When orthorhombic Mg3MnSe4 (space group Pmn21, no. 31) is calculated with r²SCAN+rVV10 shifted to the HSE06 gap, the index of refraction for a-polarized light (589 nm) is 2.22, the refractive index along the b axis at 589 nm is 2.22 and the n (E ∥ c, λ = 589 nm) is 2.25.
When monoclinic ordered GaSe0.75S0.25 (space group Cm, no. 8) is calculated with rVV10, the lowest optical phonon frequency at Γ (imaginary shown as negative) is 57.47 1/cm.
We ran r²SCAN on cubic Sc3MgN (space group Pm-3m, no. 221) and found that its unscreened plasma frequency is 1.24 eV, its RMS Fermi velocity is 1.13 ×10⁵ m/s and its interconnect figure of merit ρλ is 43.6 ×10⁻¹⁶ Ω m².
When cubic HgBe3Te4 (space group P-43m, no. 215) is calculated with G0W0 from r²SCAN (with r²SCAN's spin-orbit coupling added), the calculated ΔE_g (direct minus fundamental, SOC-corrected G0W0) is 0.00 eV.
We ran DSH on rhombohedral ordered LiMg0.5Zn0.5N (space group R3m, no. 160) (under +4.5% shear between [11-20] and [1-100]) and found that its calculated smallest valence-to-conduction band gap at the same k-point is 3.071 eV.
When cubic potassium metatantalate (under +0.75% shear between [110] and [001]) is calculated with HSE06, the calculated band gap is 3.49 eV. When unstrained KTaO3 (Pm-3m) is measured, the band gap is 3.55 eV (295 K, spectroscopic ellipsometry).
We ran r²SCAN+rVV10 on monoclinic Ca2AgBiSe4 (space group P2/m, no. 10) and found that its m_e* (DOS) is 0.48 m_0, its conduction band effective density of states N_c at 300 K is 8.2e+18 cm⁻³, its energy difference between the first and second conduction bands is 0.67 eV, its m_h* is 0.60 m_0, its hole DOS effective mass is 1.0 m_0 and its effective density of states in the valence band at 300 K is 2.7e+19 cm⁻³.
When cubic BaOs4Sb12 (space group Im-3, no. 204) is calculated with r²SCAN, the magnetization M is 0.00 μ_B/atom.
When tetragonal TiW2Ni (space group P42/mmc, no. 131) is calculated with r²SCAN, the magnetization M is 0.00 μ_B/atom.
When rhombohedral Cu2ZrCl6 (space group R-3, no. 148) is calculated with LDA (remark: doubtful), the conduction-band effective mass is 1.65 m_0.
When tetragonal Y2MgAu3Zn4 (space group P-4m2, no. 115) is calculated with r²SCAN, the ε_2 at 0.5 eV excluding the intraband (Drude) term is 83, the ε_2 at 0.75 eV excluding the intraband (Drude) term is 42, the ε_2 at 1 eV excluding the intraband (Drude) term is 29, the ε_2 at 1.25 eV excluding the intraband (Drude) term is 18, the ε_2 at 1.5 eV excluding the intraband (Drude) term is 12 and the ε_2 at 2 eV excluding the intraband (Drude) term is 8.8.
We ran r²SCAN+rVV10 on monoclinic C7H5BiMoO2 (space group C2/c, no. 15) and found that its mean atomic volume is 12.5 Å³ per atom.
When tetragonal LiRuAs (space group P4/nmm, no. 129) is calculated with r²SCAN, the (ρλ)_max (worst transport axis) is 242 ×10⁻¹⁶ Ω m².
We ran r²SCAN+rVV10 on orthorhombic RbKPdAs (space group Ama2, no. 40) and found that its magnetization M is 0.13 μ_B/atom.
We ran r²SCAN on BaNiPdSn2 (space group I-4m2) and found that its g(E_F) is 0.67 per eV per atom.
When tetragonal ZrTi2Pd4Sb4 (space group I-42m, no. 121) is calculated with r²SCAN, the m_e* (DOS) is 4.2 m_0, the conduction band effective density of states N_c at 300 K is 2.2e+20 cm⁻³, the energy difference between the first and second conduction bands is 0.00 eV, the m_h* is 0.98 m_0, the hole DOS effective mass is 2.6 m_0 and the effective density of states in the valence band at 300 K is 1e+20 cm⁻³.